First-principles data

Formula  Symmetry  System  Method  Remark  Result  experiment
LiTaO3  Pnma  -  r2SCANh  -  calculated band gap 4.07 eV  LiTaO3 (R3c): band gap 4.7 eV
AgMg2F5  Cmcm  -  HSE  -  calculated band gap 4.28 eV  -
hexagonal close-packed Ti  -  -  r²SCAN  -  absorption of a small sphere in water (400 to 700 nm) 12 μm²/μm³; absorption of a small sphere in water (700 to 1350 nm) 3.7 μm²/μm³  -
AgCu  P2$_{1}$/m  uniaxial [001] strain of +1.5%  TM  -  density of states within about 0.2 eV of the Fermi level 0.309 states/eV per atom  -
pyrochlore AgO$_{3}$Sb  -  -  r2SCAN0  -  calculated least direct gap 3.46 eV  band gap 2.3 eV (powder, spectroscopic ellipsometry)
Sb$_{4}$Sn  R-3m  -  r2SCAN+rVV10  -  volume 28.8 Å³ per atom  -
DyMn$_{2}$O$_{5}$  Pbam  -  r2SCAN+U  -  electrons per atom (filled shells, Dy 5d) 1.2; band centre from the valence band top (filled shells, Dy 5d) -3.68 eV; electrons per atom (filled shells, Mn 3d) 4.8; band centre from the valence band top (filled shells, Mn 3d) -3.85 eV; electrons per atom (filled shells, O 2p) 5.0; band centre from the valence band top (filled shells, O 2p) -3.20 eV  -
AsSiTe$_{3}$  R-3  -  r2SCAN+rVV10  -  highest mode slope 3.4 cm-1/GPa; highest mode Gruneisen parameter 0.16; least Gruneisen parameter of modes from 50 cm-1 0.1; bulk modulus 24 GPa  -
CaFe3O4  I-42m  -  r²SCAN  -  density 4.79 g/cm³; energy above competing phases 159 meV/atom; cohesive energy 5.17 eV/atom  -
Cu$_{2}$MgSe$_{2}$  R-3m  positive charge carriers (holes)  r2SCAN+SOC  The undoped crystal's own electrons and holes change the coefficient by 10 μV/K or more up to 10¹⁸ per cm³ at 600 K and up to 10¹⁹ at 900 K, and the second set's often at heavier doping and lower temperature too. Those values, of which some even have their sign reversed, hang on the gap, and on giving electrons and holes the same relaxation time. r2SCAN usually makes a gap too narrow. HSE06 gives these bands a gap of 1.27 eV  Seebeck coefficient at 600 K (doping 1e+18 per cm³) 718 μV/K; Seebeck coefficient at 600 K (doping 1e+19 per cm³) 534 μV/K; Seebeck coefficient at 600 K (doping 1e+20 per cm³) 343 μV/K; Seebeck coefficient at 600 K (doping 1e+21 per cm³) 170 μV/K  -
Hf3Zr  Imm2  -  r²SCAN  -  calculated band gap 0.00 eV  -
Cu$_{2}$HgS$_{4}$Si  Pmn2$_{1}$  conduction-band electrons  HSE06+SOC  -  highest power factor over relaxation time (with a coefficient of at least 100 microvolt per K, 600 K) 5.5 ×10¹⁰ W/(m K² s); highest power factor over relaxation time (with a coefficient of at least 100 microvolt per K, 900 K) 12 ×10¹⁰ W/(m K² s)  -
PtSe$_{4}$Sn  C2/m  at 300 kelvin  r2SCAN+rVV10  -  cubic forces at classical thermal displacements percent of harmonic 15; four phonon percent of heat carrying phonons scattering 4; tunnelling percent of conductivity 0.00  -
jeppeite (K$_{2}$O$_{13}$Ti$_{6}$)  C2/m  -  rVV10  -  formation energy -3.13 eV per atom  -
FeGeV  Ima2  -  r²SCAN  -  electrons per atom (filled shells, V 3d) 4.0; band centre from the Fermi level (filled shells, V 3d) -2.01 eV; electrons per atom (filled shells, Fe 3d) 6.8; band centre from the Fermi level (filled shells, Fe 3d) -2.81 eV; electrons per atom (filled shells, Ge 4s) 1.4; band centre from the Fermi level (filled shells, Ge 4s) -9.92 eV  -
C16H12N8Te2  P-1  -  r2SCAN+D3(BJ)-ATM  -  calculated smallest direct gap 2.036 eV  -